Computed values

Measurements on In2Se3 (beta' (monoclinic, layered), C2/m) find a bulk modulus of 41.7 GPa (powder, synchrotron XRD in diamond anvil cell).
Q: What does r2SCAN+rVV10 give for In2Se3 [C2]?
A: The bulk modulus is 33 GPa.